FeSi-type MnSi: theory against experiment

### Density
| source | value | notes |
|---|---|---|
| r2SCAN meta-GGA | 5.83 g/cm³ | calculated |
| DFT-LDA | 6.323 g/cm³ | calculated |
| optB86b-vdW | 6.04 g/cm³ | calculated |
| r²SCAN+rVV10 | 5.87 g/cm³ | calculated |
| DFT (PBEsol) | 6.17 g/cm³ | calculated |
| DFT (PBE) | 5.98 g/cm³ | calculated |
| measured | 5.9 g/cm³ | cubic |
| measured | 5.98 g/cm³ | cubic |

### Highest zone-center phonon (calculated without LO-TO splitting)
| source | value | notes |
|---|---|---|
| DFT (PBE) | 463.3 cm⁻¹ | calculated |
| MACE-MPA-0 (machine-learned potential) | 400 cm⁻¹ | calculated |
| PET-OMat-S (machine-learned potential) | 459.8 cm⁻¹ | calculated |
| DFT (PBEsol) | 480.6 cm⁻¹ | calculated |
| r2SCAN meta-GGA | 447 cm⁻¹ | calculated |
| measured | 450.9 cm⁻¹ | B20 cubic, single crystal, 40 K, inelastic neutron scattering |

### Formation energy
| source | value | notes |
|---|---|---|
| LAK | -0.105 eV/atom | calculated |
| DFT (PBEsol) | -0.569 eV/atom | calculated |
| SCAN | -0.335 eV/atom | calculated |
| MACE-MPA-0 (machine-learned potential) | -0.511 eV/atom | calculated |
| BEEF-vdW | -0.446 eV/atom | calculated |
| revPBE+D3 | -0.669 eV/atom | calculated |
| vdW-DF-cx | -0.512 eV/atom | calculated |
| DFT-LDA | -0.551 eV/atom | calculated |
| r2SCAN meta-GGA | -0.332 eV/atom | calculated |
| DFT (PBE) | -0.473 eV/atom | calculated |
| r²SCANh | -0.115 eV/atom | calculated |
| HSE06 hybrid DFT | 0 eV/atom | calculated |
| PBE0 | -0.006 eV/atom | calculated |
| HSEsol | -0.107 eV/atom | calculated |
| measured | -58.8 kJ/mol, or -0.305 eV/atom | formation enthalpy, 298 K |
| measured | -14.48 kcal/mol, or -0.314 eV/atom | formation enthalpy, 298 K |
| measured | -60.2 kJ/mol, or -0.312 eV/atom | formation enthalpy |
| measured | -60 kJ/mol, or -0.311 eV/atom | formation enthalpy |

### Debye temperature
| source | value | notes |
|---|---|---|
| MACE-MPA-0 (machine-learned potential) | 655 K | calculated |
| r2SCAN meta-GGA | 618.1 K | calculated |
| DFT (PBEsol) | 730.6 K | calculated |
| measured | 660 K | B20, from elastic constants |
| measured | 534 K | B20, polycrystal, calorimetric, low-temperature fit, 2-18 K, relaxation calorimetry |

### Band gap
| source | value | notes |
|---|---|---|
| PBE+D2 | 0.00 eV | calculated |
| PBE0 | 0.00 eV | calculated |
| DFT-LDA | 0.00 eV | calculated |
| BLYP | 0.00 eV | calculated |
| rSCAN | 0.00 eV | calculated |
| DFT (PBE) | 0.00 eV | calculated |
| r²SCAN0 | 0.00 eV | calculated |
| PBE+D3 | 0.00 eV | calculated |
| r²SCAN+DMFT at 600 K with a fixed double counting, paramagnetic, on the r²SCAN structure | 0.00 eV | calculated |
| HSE06 hybrid DFT | 0.00 eV | calculated |
| MGGAC | 0.00 eV | calculated |
| DFT (PBEsol) | 0.00 eV | calculated |
| HISS | 0.00 eV | calculated |
| N12 | 0.00 eV | calculated |
| measured | 0 eV | a metal, no gap |

### Heat capacity at 300 K
| source | value | notes |
|---|---|---|
| r2SCAN meta-GGA | 44.2 J/(K mol MnSi) | calculated |
| r²SCAN, quasi-harmonic to first order, at constant pressure, with the electrons' part, if any | 44.2 J/(K mol MnSi) | calculated |
| measured | 10.99 cal/(mol K) | heat capacity, 293 K |
| measured | 45.93 J/(mol K) | heat capacity, 298.15 K |

### C12
| source | value | notes |
|---|---|---|
| MACE-MPA-0 (machine-learned potential) | 84.89 GPa | calculated |
| DFT (PBEsol) | 120.8 GPa | calculated |
| r2SCAN meta-GGA | 102.7 GPa | calculated |
| DFT (PBE) | 112.9 GPa | calculated |
| PET-OMat-S (machine-learned potential) | 73.5 GPa | calculated |
| measured | 85.23 GPa | single crystal, 6.5 K, ultrasonic pulse-echo |
| measured | 85 GPa | B20 cubic, 6.5 K |

### Lattice constant a
| source | value | notes |
|---|---|---|
| PBE+D3 | 4.472 Å | calculated |
| PBE0 | 4.72 Å | calculated |
| BLYP | 4.587 Å | calculated |
| rev-vdW-DF2 | 4.504 Å | calculated |
| optB86b-vdW | 4.502 Å | calculated |
| HSE06 hybrid DFT | 4.743 Å | calculated |
| DFT (PBE) | 4.518 Å | calculated |
| BEEF-vdW | 4.519 Å | calculated |
| DFT (PBEsol) | 4.472 Å | calculated |
| r2SCAN meta-GGA | 4.556 Å | calculated |
| LAK | 4.61 Å | calculated |
| r²SCAN+D3 | 4.534 Å | calculated |
| DFT-LDA | 4.435 Å | calculated |
| B3LYP | 4.744 Å | calculated |
| measured | 4.548 Å | B20 (FeSi type) |
| measured | 4.56 Å | - |

### Plasma energy
| source | value | notes |
|---|---|---|
| r2SCAN meta-GGA | 2.83 eV | calculated |
| r²SCAN, from the optical spectrum | 2.86 eV | calculated |
| measured | 2.3 eV | infrared optical conductivity |
| measured | 2.32 eV | generalised Drude fit to infrared conductivity |

### C44
| source | value | notes |
|---|---|---|
| MACE-MPA-0 (machine-learned potential) | 116.9 GPa | calculated |
| DFT (PBE) | 144.2 GPa | calculated |
| r2SCAN meta-GGA | 94.41 GPa | calculated |
| PET-OMat-S (machine-learned potential) | 130.4 GPa | calculated |
| DFT (PBEsol) | 154.4 GPa | calculated |
| measured | 126.4 GPa | cubic B20, single crystal, 34 K, resonant ultrasound spectroscopy |